Calculated properties

ThCdAsN (space group R-3m, rhombohedral) by r²SCAN => volume 20.9 Å³/atom
Cr2VNb2N5 (space group P-1), P-1 order by r²SCAN => volume 9.8 Å³/atom
LiNiCu3 (space group Cmcm, orthorhombic) by r²SCAN => volume 11.2 Å³/atom
Zr2CSe MAX phase by r²SCAN => volume 16.5 Å³/atom
NaAlSi (space group P4/nmm, tetragonal) by PBEsol => volume 20.5 Å³/atom; vs expt.: volume = 21.03 Å³/atom (diffraction)
NiCu3Ag2 (space group P-3m1), +2% uniaxial strain along [0001] by OFR2 => volume 13.2 Å³/atom
Ti4ZnPd (space group Cmmm, orthorhombic) by r²SCAN => volume 16.1 Å³/atom
MgAgAs-type TiPtGe by r²SCAN => volume 17.5 Å³/atom
RbKAu4P2 (space group I-4, tetragonal) by r²SCAN => volume 31.4 Å³/atom
beta-Ti3Au by r²SCAN => volume 16.5 Å³/atom; vs expt.: volume = 16.54 Å³/atom (diffraction)
Sr2Zn2Al (space group Immm, orthorhombic) by HSE12s => volume 27.5 Å³/atom
ZrO2 (space group Pbcn) by MACE-MPA-0 (machine-learned potential) => volume 13.0 Å³/atom; vs expt.: ZrO2 (P21/c): volume = 11.74 Å³/atom (diffraction)
Sn2Sb2Te5 (space group P-3m1, trigonal) by r2SCAN+rVV10 => volume 32.3 Å³/atom
CuPdAl2O4 (space group R-3m) by r²SCAN => volume 10.1 Å³/atom
Y2ZnGa3 (space group P3m1, trigonal) by PBEsol => volume 19.4 Å³/atom
SrMg2AuGe (space group I4mm, tetragonal) by r²SCAN => volume 23.3 Å³/atom